Simulation summary

According to GGA-PBEsol, tetragonal NbB2 (niobium diboride) (space group #141) has a formation energy of -0.77 eV/atom. Experiment gives NbB2 (P6/mmm) a formation enthalpy of -198 kJ/mol (298 K, calorimetry).